Calculated properties

Within DFT (r2SCAN), MnFe6 (C2/m) (remark: not the ground state; doubtful: it relaxed to a cell whose proportions differ from the given one's by over 8%; without LO-TO splitting) is found to have a highest zone-center phonon frequency of 287 cm-1.

tetragonal NaBH4 (No. 137) was studied in DFT (r2SCAN), where its quadrupole coupling size (B) equals 0.0056 MHz, its highest NQR line (B) equals 0.0028 MHz, its field gradient Vzz (H) equals 1.80 ×10²¹ V/m², its field gradient's asymmetry (H) equals 0.01, its quadrupole coupling size (H) equals 0.124 MHz and its highest NQR line (H) equals 0.094 MHz.

PdRhO3 (Cmmm) was studied in DFT (r2SCAN), where its net magnetic moment equals 0.00 μB/atom.

The (010) surface of AgAsSeS (Pm) (ending in half a plane of AgSe over AsS) was studied in DFT (r2SCAN), where its tensile surface stress averaged over directions equals 0.2 N/m.

monoclinic InTeSe (No. 14) was studied in a photodiode's simulation (drift-diffusion, with HSE06's gap and carriers and r2SCAN+rVV10's spectrum), where its bandwidth-efficiency product equals 0.00 GHz and its quantum efficiency at 940 nm equals 0.00 %.

LaScAu4Al2 (R-3m) was studied in DFT (r2SCAN), where its plasma frequency equals 5.02 eV, its rms Fermi velocity equals 6.43 ×10⁵ m/s, its resistivity times mean free path equals 13.5 ×10⁻¹⁶ Ω m², its lowest plasma frequency equals 3.93 eV, its highest plasma frequency equals 5.49 eV and its resistivity times mean free path along best axis equals 11.6 ×10⁻¹⁶ Ω m².

cubic UO2 was studied in rev-vdW-DF2, where its elastic constant C33 equals 384 GPa, its elastic constant C44 equals 74.9 GPa and its elastic constant C66 equals 74.9 GPa. In the lab, it shows a C44 of 59.7 GPa (experiment of Fritz).

Mg5Ni3O8 (R-3m) was studied in r2SCAN+U, where its mean electron effective mass equals 5.30 m_e.

Within HSEsol, orthorhombic Cr2B (No. 70) (biaxially strained by +3.6% in the (001) plane) is found to have a density of states within about 0.4 eV of the Fermi level of 0.512 states/eV per atom.

Within DFT (r2SCAN), monoclinic CsGaTiO4 (No. 8) (remark: without LO-TO splitting) is found to have a highest zone-center phonon frequency of 936 cm-1.

tetragonal Ba4BiPO (No. 107) was studied in HSE06 with spin–orbit coupling, where its undoped Seebeck coefficient (a, 600 K) equals -21 μV/K, its undoped Seebeck coefficient (a, 900 K) equals -32 μV/K, its undoped Seebeck coefficient (c, 600 K) equals -308 μV/K and its undoped Seebeck coefficient (c, 900 K) equals -248 μV/K.

Within hybrid DFT (HSE06), tetragonal Pd2AuZn3 (No. 123) (external pressure of 2.5 GPa) is found to have a lowest optical phonon at the zone centre (negative if imaginary) of 63.04 cm⁻¹.

Within hybrid DFT (HSE06), tetragonal Sr5Bi2O2 (No. 123) is found to have a calculated band gap of 1.19 eV.

Within hybrid DFT (HSE06), a Ca-on-W antisite defect in tetragonal Ba2CaWO6 (No. 87) is found to have a transition level above valence band (-1/-2) of 1.57 eV, a transition level below conduction band (-1/-2) of 2.75 eV, a transition level above valence band (-2/-4) of 2.33 eV and a transition level below conduction band (-2/-4) of 1.99 eV.

monoclinic Tl2BaSn2S4 (No. 12) was studied in r2SCAN with spin–orbit coupling, where its valence spin splitting equals 0.00 meV, its valence spin splitting coefficient α equals 0.00 eV Å, its conduction spin splitting equals 0.00 meV and its conduction spin splitting coefficient α equals 0.00 eV Å.

Within HSE06+D3(BJ), monoclinic InGa5Te3Se3 (No. 8) is found to have a calculated smallest direct gap of 1.698 eV.